Simulation summary

Crystal & Space group & System & observed & Method & Result \\
\hline
SmInSe$_2$ & R$\bar{3}$m & temperature: 300, carriers: holes, doping: 19 & - & strained cells' stresses (PBEsol) & longitudinal (P-wave) modulus fed into AMSET 73 GPa \\
Y$_3$Ga$_2$AlN$_6$ & Cm & - & - & GGA-PBE & calculated smallest direct gap 1.994 eV \\
TlZr$_2$BI$_2$ & P$\bar{3}$m1 & - & - & r2SCAN meta-GGA & formation enthalpy -0.76 eV/atom \\
MoP2 & Cmc21 & (010) surface, 11.1 Å film & - & GGA-PBE & vacuum work function 4.82 eV \\
Rb$_2$TaNbN$_4$ & I$\bar{4}$ & - & - & r2SCAN+rVV10 & ρ 5.39 g cm⁻³; decomposition energy ΔE$_d$ (compound minus competing phases) 7 meV per atom; cohesive energy per atom 5.57 eV/atom \\
BaRh2B2 & I4/mmm & - & - & GGA-PBE & shear modulus of elasticity 51 GPa; elastic modulus 129 GPa \\
NaCl-type AgI & - & - & AgI (P63mc): band gap 2.8 eV & GGA-PBE & calculated smallest direct gap 2.282 eV \\
Si$_2$P$_2$O & Cmc2$_1$ & - & - & PBE0@PBE & calculated smallest direct gap 2.940 eV \\
InGaS$_2$ & R3m & 2D sheet, 4 layers & - & PBE+D3(BJ) & cleaving energy 0.31 J/m2 \\
Sb$_2$Se$_2$S & R$\bar{3}$m & - & - & r2SCAN+rVV10 & calculated difference between the minimum direct gap and the fundamental band gap of the freestanding monolayer 0.20 eV; monolayer ionization potential 5.58 eV; work function difference ΔΦ between the two faces of a free-standing layer 0.00 eV; calculated E$_g$(monolayer) − E$_g$(bulk) 0.67 eV; net magnetic moment per unit area of a freestanding monolayer 0 μB per nm² \\
CsRbMoO$_4$ & P3m1 & - & - & r2SCAN meta-GGA & highest zone-centre vibrational wavenumber excluding the longitudinal-optical (LO) shift 918 cm⁻¹ \\
hcp Y & P63/mmc & +1.5% biaxial strain in the (0001) plane, other dimensions held & - & PET-OMat-S (machine-learned potential) & lowest optical-branch frequency at the BZ center (negative for an imaginary mode) 80.76 cm⁻¹ \\